Calculated properties

* Ba8NiCu2 in C2/m: r2SCAN+rVV10 energy above hull 67 meV/atom, cohesive energy 2.76 eV/atom, states at Fermi level 0.73 per eV per atom, unenhanced Sommerfeld coefficient 19.0 mJ/(mol K²), density 4.04 g/cm³
* SnHfBa2O6 in Fm-3m: r²SCAN vibrational entropy (50 K) 19 J/(mol K), vibrational entropy (100 K) 69 J/(mol K), vibrational entropy (200 K) 166 J/(mol K), vibrational entropy (298 K) 242 J/(mol K), vibrational entropy (600 K) 398 J/(mol K), vibrational entropy (1000 K) 521 J/(mol K)
* Bi2La6AsTe3 in C2/m: r2SCAN+rVV10 energy above hull 13 meV/atom, cohesive energy 5.11 eV/atom, states at Fermi level 0.42 per eV per atom, unenhanced Sommerfeld coefficient 12.0 mJ/(mol K²), density 6.97 g/cm³, formation energy with spin-orbit coupling -1.680 eV/atom
* Ni2CoFe5 in I4/mmm, -2% equibiaxial strain in (001): PBEsol+DMFT electronic heat capacity coefficient γ 145.68 mJ/(mol K²)
* Pt3Zr5 in P63/mcm: r²SCAN energy above hull 16 meV/atom, cohesive energy 6.59 eV/atom, states at Fermi level 0.97 per eV per atom, unenhanced Sommerfeld coefficient 18.24 mJ/(mol K²), density 10.86 g/cm³, formation energy with spin-orbit coupling -0.915 eV/atom [experiment: Sommerfeld coefficient 21.52 mJ/(mol K²) (from the heat capacity, on a polycrystal)]
* AuPtPd in P3m1: r²SCAN energy above hull 61 meV/atom, cohesive energy 4.41 eV/atom, states at Fermi level 1.07 per eV per atom, unenhanced Sommerfeld coefficient 7.56 mJ/(mol K²), density 17.4 g/cm³, formation energy with spin-orbit coupling -0.023 eV/atom
* AlPt9Ta2 in P4/mmm: r²SCAN energy above hull 57 meV/atom, cohesive energy 6.59 eV/atom, states at Fermi level 0.54 per eV per atom, unenhanced Sommerfeld coefficient 15.2 mJ/(mol K²), density 19.3 g/cm³, formation energy with spin-orbit coupling -0.690 eV/atom
* Cr4Zr2Si5 in Ibam: r²SCAN energy above hull 18 meV/atom, cohesive energy 4.91 eV/atom, states at Fermi level 0.47 per eV per atom, unenhanced Sommerfeld coefficient 12.2 mJ/(mol K²), density 5.70 g/cm³
* A15 Cr3Pt in Pm-3n: PBEsol+DMFT electronic heat capacity coefficient γ 24.164 mJ/(mol K²)
* Ca2Pt8Si in Amm2: r2SCAN, harmonic vibrational entropy at 298 K by r2SCAN 430 J/(mol K), highest phonon at Γ without the LO shift by r2SCAN 485 cm⁻¹, most imaginary phonon (negative, or 0 if there is none) by r2SCAN 0 cm⁻¹, lowest optical phonon at Γ (negative if imaginary) by r2SCAN 40 cm⁻¹, mean phonon frequency by r2SCAN 143 cm⁻¹, zero-point energy by r2SCAN 26.6 meV per atom
* NaEr(SO4)2 in P21/m: r²SCAN vibrational entropy (50 K) 20 J/(mol K), vibrational entropy (100 K) 68 J/(mol K), vibrational entropy (200 K) 157 J/(mol K), vibrational entropy (298 K) 228 J/(mol K), vibrational entropy (600 K) 388 J/(mol K), vibrational entropy (1000 K) 527 J/(mol K)
* RuCu2BiO6 in C2/c: r²SCAN energy above hull 119 meV/atom, cohesive energy 4.25 eV/atom, states at Fermi level 0.07 per eV per atom, unenhanced Sommerfeld coefficient 1.6 mJ/(mol K²), density 6.96 g/cm³, formation energy with spin-orbit coupling -0.867 eV/atom
* HfTi6Sn4 in R-3m, (10-11) surface, 4.8 Å film: PBEsol+DMFT electronic heat capacity coefficient γ 20.92 mJ/(mol K²)
* YKO2 in R-3m: r²SCAN vibrational entropy (50 K) 5.6 J/(mol K), vibrational entropy (100 K) 24.0 J/(mol K), vibrational entropy (200 K) 64.0 J/(mol K), vibrational entropy (298 K) 96.0 J/(mol K), vibrational entropy (600 K) 160.0 J/(mol K), vibrational entropy (1000 K) 209.6 J/(mol K)
* Mg3SrO4 in Cmmm: r²SCAN lowest optical phonon at the zone centre (negative if imaginary) 132.0 cm⁻¹, mean linear thermal expansion coefficient at 300 K 17.01 10⁻⁶/K, mean Grüneisen parameter at 300 K 2.379, heat capacity at constant pressure at 300 K 167.44 J/(mol K), entropy at 298.15 K 157.12 J/(mol K)
* Zr2TiN3 in I4/mmm: r²SCAN energy above hull 64 meV/atom, cohesive energy 6.96 eV/atom, states at Fermi level 0.38 per eV per atom, unenhanced Sommerfeld coefficient 5.28 mJ/(mol K²), density 6.65 g/cm³